Ba3SnAs3 (barium tin arsenide) in Pnma, #62 by r2SCAN+rVV10 => mean atomic volume 34 Å3/atom
NiCu2Zn in Fm-3m by optB88-vdW => mean atomic volume 12 Å3/atom; vs experimental value: NiCu2Zn (P4/mmm): volume = 12.01 Å³/atom (diffraction)
Sr3BiBr3 in Pm-3m by SG4 => mean atomic volume 38 Å3/atom
Pt3Cu intermetallic in P6_3/mmc, #194 by DFT-PBEsol => mean atomic volume 14 Å3/atom
NaTl4I5 (sodium thallium iodide) in Immm, #71 by r2SCAN+rVV10 => mean atomic volume 40 Å3/atom
Mo2Co3 intermetallic in R-3m, #166 by PET-OMat-S (machine-learned potential) => mean atomic volume 13 Å3/atom
Au2CuPbTe4 (gold copper lead telluride) in Fmm2, #42 by SevenNet-0 (machine-learned potential) => mean atomic volume 33 Å3/atom
BaPd3P2 in C2/m by r2SCANh => mean atomic volume 18 Å3/atom
MnCoPtAu intermetallic in Pmmm, #47 by DFT-r2SCAN (remark: not the ground state) => mean atomic volume 15 Å3/atom
BaTaRuAs2 (barium tantalum ruthenium arsenide) in I-4m2, #119 by DFT-r2SCAN => mean atomic volume 22 Å3/atom
LiGeSb in P6_3mc, #186 by DFT-r2SCAN => mean atomic volume 24 Å3/atom
SrSnO3 (strontium tin oxide) in R-3, #148 by PET-OMAD-S (machine-learned potential) => mean atomic volume 15 Å3/atom; vs experimental value: SrSnO3 (Pnma): volume = 13.07 Å³/atom (diffraction)